Compound, Space group, Case, experiment, Theory, Calculated smallest direct gap [eV]
ScAlN2, P3m1, -, -, HSEsol, 4.343
periclase (magnesium oxide), -, at p = 1.5 GPa, MgO (Fm-3m) at ambient pressure: band gap = 7.6 eV, B3LYP, 7.042
K2CdCl4, I4/mmm, -, -, GGA-PBEsol, 3.595
layered alpha-lithium aluminate, -, -1.5% strain applied along the [0001] axis, -, HSE06@PBE, 8.462
Al3P2As, I-4m2, -, -, MS2, 2.235
KAs4O6Br, P6/mmm, -, -, GGA-PBEsol, 3.179
Al4PAsSb2, I-42m, -, -, HSE06@PBE, 1.264
tantalum pentoxide, Cmmm, "(010) surface plane, d_slab = 6.5 Å", "bulk Ta2O5 (Amm2): band gap = 4.0 eV (powder, diffuse reflectance)", PW91, 2.990
rutile magnesium fluoride, -, at p = 9 GPa, MgF2 (P42/mnm) at ambient pressure: band gap = 12.0 eV, DFT-LDA, 7.335
stishovite (silica), -, -, "optical gap = 8.75 eV (single crystal, 290 K, optical absorption threshold)", GW (G0W0 from PBEsol), 8.254
B2AsSb, R3m, at p = 4 GPa, -, GGA-PBE, 1.634
w-boron nitride, -, "(11-20) surface plane, d_slab = 5.1 Å", "BN (hexagonal (layered), P63/mmc): smallest direct gap = 6.42 eV (film, 300 K, photocurrent excitation spectroscopy)", HSE03, 5.099
rock salt barium selenide, Fm-3m, -1% strain applied along the [110] axis, "unstrained BaSe (NaCl structure, Fm-3m): smallest direct gap = 3.66 eV (2 K, at X)", GW (G0W0 from PBE), 3.281
InGa2Al2N5, Cm, -, -, HSE06@PBE, 2.882
GaAl2N3, P3m1, ε_biax = -3% in the (0001) plane, "GaAl2N3 (alloy, P63mc): band gap = 4.87 eV (film, optical transmittance and reflectance)", HSE06 hybrid DFT, 4.457
SiGeN2O, P2_1, -, -, r2SCAN meta-GGA, 4.449
Ba2InSbO6, Fm-3m, -, -, r2SCAN meta-GGA, 1.582
CaMg2Sb2, P-3m1, ε_biax = +0.5% in the (0001) plane, -, HSE06 hybrid DFT, 1.909
CdCl2, R-3m, -, "band gap = 6.4 eV (single crystal, near-normal-incidence reflectance)", revPBE+D3(BJ), 3.828
LiI, Cmcm, on the lattice of InI, "unstrained LiI (NaCl structure, Fm-3m): band gap = 6.1 eV", GLLB-SC, 6.048
Ca3PCl3, Pm-3m, in the unit cell of Ca3AsCl3, -, r2SCAN meta-GGA, 2.245
molybdenum disulfide, -, "2D sheet, isotropic in-plane strain of +4.5%", -, DFT-LDA, 1.378
CaBe2P2, P-3m1, -, -, r²SCAN+D3(BJ), 1.748
aluminum hydride, R-3c, at p = 3 GPa, "AlH3 (R-3c) at ambient pressure: optical gap = 3.72 eV (powder, UV-vis diffuse reflectance absorption edge)", HSE06@PBE, 4.162